Calculated properties

tetragonal ordered ThSbTe₀.₅Se₀.₅ in #99 by r2SCAN+rVV10 → net magnetic moment μ 0.0 μB/atom
zinc-blende SZn, P = 3 GPa by r2SCAN+D3(BJ) → volume per atom 19 Å^3/atom [expt.: SZn (F-43m) at ambient pressure: volume = 19.78 Å³/atom (diffraction)]
rock-salt CaSe in #225 by WC+SOC → me* 0.37 mₑ
hexagonal LiNaS in #194 by PBEsol → static dielectric constant κ 19
hexagonal Fe₃Mn₃P₂Si in #189 by PBE → largest site-resolved magnetic moment 2.85 Bohr magnetons, magnetic polarization J 1.42 T, magnitude of the spin polarization at the Fermi level 12 %, E(lowest non-FM order) − E(FM) 4 meV per magnetic atom
trigonal Pb₂S₂SeSn in #164 by rev-vdW-DF2 → min. optical phonon freq. at Γ (imag. as negative) 18.74 cm⁻¹
orthorhombic CrLuO₃ in #62 by PBEsol+DMFT at 600 K → DMFT magnetic-ion character of the band-edge states (lesser of the two edge values, 0 if there is no gap or a broad band defines it) 78 %, DMFT average long-lived local moment per Cr atom 2.9 Bohr magnetons
orthorhombic CaCo₄LaZn₆ in #65 by r2SCAN → largest site-resolved magnetic moment 1.60 Bohr magnetons, magnetic polarization J 0.00 T, magnitude of the spin polarization at the Fermi level 0.0 %, E(lowest non-FM order) − E(FM) -21 meV per magnetic atom
Ag2TaNbO6 in P21/c by HSE06 → calculated minimum vertical gap between the valence and conduction bands 3.24 eV, calculated energy gap including spin-orbit interaction 3.16 eV
orthorhombic BiCa₂S₄Tl in #65 by r2SCAN+rVV10 → E_form -1.5 eV/atom
AgFe3CrSe5 in Cm by r2SCAN → D_calc 5.46 g cm⁻³, energy relative to competing phases 98 meV atom⁻¹, cohesion energy 3.68 eV/atom
tetragonal BrEuF₄Y in #129 by r2SCAN (remark: the magnetic order is undecided) → net magnetic moment μ 1.0 μB/atom
zircon-type HfO₄Si, P = 12 GPa by PBE (remark: doubtful) → me* 2.78 mₑ
hexagonal AlO₄P in #173 by r2SCAN → D_calc 1.76 g cm⁻³, energy relative to competing phases 18 meV atom⁻¹, cohesion energy 5.90 eV/atom [expt.: AlO4P (trigonal, P3121): density = 2.566 g/cm³ (293 K)]
monoclinic Cr₂HfMgN₄ in #10 by HSE06 → calculated minimum vertical gap between the valence and conduction bands 2.47 eV, D_calc 7.65 g cm⁻³
InGaZnO4 in R3m by PBEsol (remark: doubtful) → static dielectric constant κ 11
monoclinic BLaS₄Sr in #11 by r2SCAN → E_form -1.8 eV/atom
Mg3Bi2 in C2/m by PBEsol → cell parameter a 8.043 Å, lattice constant b 4.667 Å, c-axis length 7.335 Å, D_calc 5.921 g cm⁻³, average nearest-neighbor distance ⟨dNN⟩ 2.954 Å, average distance from Bi to its 7 nearest neighbors 3.019 Å [expt.: Mg3Bi2 (P-3m1): density = 5.945 g/cm³ (298 K)]
BaOsB in P4/nmm by r2SCAN → D_calc 6.95 g cm⁻³, energy relative to competing phases 12 meV atom⁻¹, cohesion energy 5.66 eV/atom, density of states at the Fermi level 0.84 per eV per atom
orthorhombic CoK₂O₃ in #63 by r2SCAN+rVV10 → D_calc 2.92 g cm⁻³, cohesion energy 4.06 eV/atom
orthorhombic GaO₂Tl in #46 by r2SCAN → E_form -1.6 eV/atom
rhombohedral BaNiO₆Sb₂ in #146 by r2SCAN+U → net magnetic moment μ 0.0 μB/atom
Ruddlesden-Popper Ba₂O₄Sn in #139 by PBE → net magnetic moment μ 0.0 μB/atom
TlBaI3 in Pnma by r2SCAN+rVV10 → D_calc 5.59 g cm⁻³, energy relative to competing phases 16 meV atom⁻¹, cohesion energy 3.32 eV/atom
orthorhombic AuCsS in #63 by r2SCAN, on the structure from r2SCAN+rVV10, of the electrons alone → refractive index n (r2SCAN) 2.073, birefringence calculated with r²SCAN 0.460
Ga2NP in P3m1 by HSE06 → calculated VBM–CBM gap 0.0 eV
tetragonal ordered Ba₀.₅Ca₀.₅HfO₃ in #105 by PBEsol → static dielectric constant κ 35
monoclinic Cl₃GaH₆N₂ in #12 by HSE06 → calculated minimum vertical gap between the valence and conduction bands 5.26 eV
Cl₃Cr, two-dimensional (2D) nanosheet, in-plane εxx = εyy = -1.5% by HSE06 → largest atomic spin magnetic moment 2.737 Bohr magnetons
layered CoLiO₂ in #166, biaxial ε∥ = -1.2%, (0001) plane by PBEsol → volume per atom 8 Å^3/atom [expt.: unstrained CoLiO2 (R-3m): volume = 8.04 Å³/atom (298 K, diffraction)]
tetragonal Os₂Sb₂Sr in #139, non-spin-polarized by r2SCAN → D_calc 10.38 g cm⁻³, cohesion energy 4.73 eV/atom, density of states at the Fermi level 0.32 per eV per atom
tetragonal Ni₂Si₂Y in #139 by r2SCAN → electrical resistivity at 300 K 17 uOhm cm